First-principles data

Crystal; Symmetry; Case; measured; Theory; Remark; Result
ZnTe; F-43m; at 1.5 GPa; ZnTe (F-43m) at ambient pressure: volume 28.22 Å³/atom (diffraction); bond-order (force field); -; volume 26.7 Å³ per atom
InGaPAs; -; slab cut parallel to the (11-20) plane, slab thickness of about 8 Å, indexed in the ordered cell, As atoms nearest the surface replaced with N; -; r2SCAN+rVV10; -; calculated smallest direct gap 1.304 eV
Ti2Cd; I4/mmm; -; -; PW91; -; "density of states within about 0.2 eV of the Fermi level 0.639 states/eV per atom; mean Fermi velocity 2.871 10⁵ m/s"
ordered AlP0.5As0.5; P-4m2; -; -; PBE+D3(BJ); -; volume 21.5 Å³ per atom
antifluorite Na2Se; Fm-3m; +1% biaxial strain in the (111) plane, other dimensions held; -; PBE0@PBE; -; calculated band gap 3.57 eV
ordered KBr0.5Cl0.5; R-3m; -; -; HSEsol; -; formation energy -1.99 eV per atom
BaSr3Cu8O16; Pmmm; -; -; r2SCAN; -; "density 4.81 g/cm³; energy above competing phases 13 meV/atom; cohesive energy 4.45 eV/atom"
omega-Ti; -; uniaxial strain ∥ [1-100]: +1%; "unstrained Ti (P6/mmm): a = 4.598 Å; unstrained Ti (α, hexagonal close-packed, P63/mmc): density 4.51 g/cm³ (298 K)"; PBEsol; -; "lattice constant a 4.545 Å; lattice constant c 2.795 Å; density 4.803 g/cm³; mean distance to the nearest neighbour 2.668 Å; shortest distance from Ti to its first shell of neighbours 2.604 Å; longest distance from Ti to its first shell of neighbours 2.979 Å"
Ba2PbTi3O9; P4/mmm; at 5 GPa; -; PET-MAD-S 1.6 (machine-learned potential); -; volume 12.2 Å³ per atom
Th3Pt2AuAl3; P-62m; -; -; r2SCAN; -; calculated band gap 0.00 eV
Tl2PdCl4; P4/mmm; -; highest zone-centre phonon 325.5 cm⁻¹ (powder, far-infrared absorption); r2SCAN; without LO-TO splitting; highest zone-center phonon frequency 314 cm⁻¹
Sn4Sb5Te3; P-3m1; -; -; r2SCAN+rVV10; -; "share of sunlight that a flat surface absorbs 18 %; plasmonic quality −ε1/ε2 at 633 nm 1.36; reflectance at 633 nm 82 %; transmittance of daylight through a film 10 nm thick 16 %; contrast of the reflectance between polarisations at 633 nm 2 points; mean ε2 of the transitions between bands from 800 to 2500 nm 109.6"
V2MoB2; P4/mbm; -; -; r2SCAN; -; volume 10.3 Å³ per atom
TlIn3I2Br2; P21/m; -; -; r2SCAN+rVV10; -; "density 5.86 g/cm³; energy above competing phases 10 meV/atom; cohesive energy 2.70 eV/atom"
BaMg4Ge2; P42/mnm; -; -; r2SCAN; -; formation energy -0.38 eV per atom
Ga2BAs2Sb; I-4m2; -; -; MACE-MPA-0 (machine-learned potential); -; bulk modulus 64 GPa